| crystal | symmetry | case | functional | result | lab value |
|---|---|---|---|---|---|
| In2Ti4C | I4_1/amd | - | r²SCAN | hull distance 29 meV atom⁻¹; cohesive energy 4.97 eV per atom; density of states at the Fermi level 0.41 per eV per atom; band value of the electronic specific heat coefficient 6.79 mJ/(mol K²); density 6.29 g/cc | - |
| PuTbEu2O6 | C2/m | - | r²SCAN | hull distance 65 meV atom⁻¹; density of states at the Fermi level 0.92 per eV per atom; band value of the electronic specific heat coefficient 21.6 mJ/(mol K²); density 8.70 g/cc | - |
| L12 Rh3Nb | - | - | r²SCAN | C_v(50 K) 20.8 J/(mol K); C_v(100 K) 61.6 J/(mol K); C_v(200 K) 87.6 J/(mol K); C_v(298 K) 94.0 J/(mol K); C_v(600 K) 98.4 J/(mol K); C_v(1000 K) 99.2 J/(mol K) | - |
| RhVP | P-62m | - | r²SCAN | hull distance 35 meV atom⁻¹; cohesive energy 5.37 eV per atom; density of states at the Fermi level 0.11 per eV per atom; band value of the electronic specific heat coefficient 0.81 mJ/(mol K²); density 7.71 g/cc | - |
| VO | R-3m | started as R-3m | PBEsol+DMFT | Sommerfeld coefficient γ 6.254 mJ/(mol K²) | - |
| InCo2Ti | Fm-3m | - | PBEsol+DMFT | Sommerfeld coefficient γ 28.704 mJ/(mol K²) | - |
| Pt2Al:Pd,Zn (5 Pd_Pt per 16 Pt sites, 4 Zn_Al per 8 Al sites) | - | - | r²SCAN | reaction volume change ΔV/V_0 (elements → compound) -4.29 %; formation enthalpy -0.692 eV/atom; energy above the convex hull of competing phases 0.0070 eV/atom | - |
| La2O4 | Immm | - | r²SCAN | C_v(50 K) 24.0 J/(mol K); C_v(100 K) 64.2 J/(mol K); C_v(200 K) 108.0 J/(mol K); C_v(298 K) 126.0 J/(mol K); C_v(600 K) 142.2 J/(mol K); C_v(1000 K) 147.0 J/(mol K) | - |
| AlCo3Hf2 | P6_3/mmc | - | r²SCAN | hull distance 141 meV atom⁻¹; cohesive energy 5.45 eV per atom; density of states at the Fermi level 0.83 per eV per atom; band value of the electronic specific heat coefficient 11.70 mJ/(mol K²); density 11.2 g/cc; formation enthalpy with spin-orbit coupling -0.372 eV per atom | - |
| AcZnI | P-3m1 | - | r2SCAN+rVV10 | hull distance 2 meV atom⁻¹; cohesive energy 3.34 eV per atom; density of states at the Fermi level 0.12 per eV per atom; band value of the electronic specific heat coefficient 0.81 mJ/(mol K²); density 6.63 g/cc; formation enthalpy with spin-orbit coupling -1.011 eV per atom | - |
| La4GeSbS2 | P2/m | - | r2SCAN+rVV10 | hull distance 51 meV atom⁻¹; cohesive energy 5.58 eV per atom; density of states at the Fermi level 0.30 per eV per atom; band value of the electronic specific heat coefficient 5.60 mJ/(mol K²); density 5.81 g/cc; formation enthalpy with spin-orbit coupling -1.845 eV per atom | - |
| vanadium tetraphosphide (VP4) | C2/c | under biaxial strain of +0.5% in the (100) plane | PBEsol+DMFT | Sommerfeld coefficient γ 9.170 mJ/(mol K²) | - |
| Rh4CoCa2B4 | Fmmm | - | r²SCAN | hull distance 36 meV atom⁻¹; cohesive energy 5.64 eV per atom; density of states at the Fermi level 0.35 per eV per atom; band value of the electronic specific heat coefficient 9.0 mJ/(mol K²); density 6.93 g/cc | - |
| magnesium metagermanate (MgGeO3) | R32 | - | GGA-PBEsol | wavenumber of the lowest-lying optical phonon at the Brillouin zone centre (negative if imaginary) 210.2 1/cm; ε_∞ (isotropic average) 3.808; coefficient of linear expansion at 300 K averaged over the three principal axes 7.414 ppm/K; heat-capacity-weighted average of the mode Grüneisen parameters at 300 K 1.340; heat capacity at constant pressure (300 K) 90.40 J/(mol K); entropy at 298.15 K 70.95 J/(mol K) | MgGeO3 (R-3): linear thermal expansion coefficient 7.77 10⁻⁶/K (333 K, X-ray powder diffraction); MgGeO3 (phase not stated): standard entropy 70.5 J/(mol K) (298 K) |
| PbTaTi2 | P4/mmm | - | r²SCAN | wavenumber of the lowest-lying optical phonon at the Brillouin zone centre (negative if imaginary) 100.7 1/cm; coefficient of linear expansion at 300 K averaged over the three principal axes 9.022 ppm/K; heat-capacity-weighted average of the mode Grüneisen parameters at 300 K 1.657; heat capacity at constant pressure (300 K) 97.44 J/(mol K); entropy at 298.15 K 139.00 J/(mol K) | - |
| PdRh3Sr2Ge4 | P-4m2 | - | r²SCAN | hull distance 97 meV atom⁻¹; cohesive energy 4.68 eV per atom; density of states at the Fermi level 0.74 per eV per atom; band value of the electronic specific heat coefficient 17.4 mJ/(mol K²); density 7.70 g/cc | - |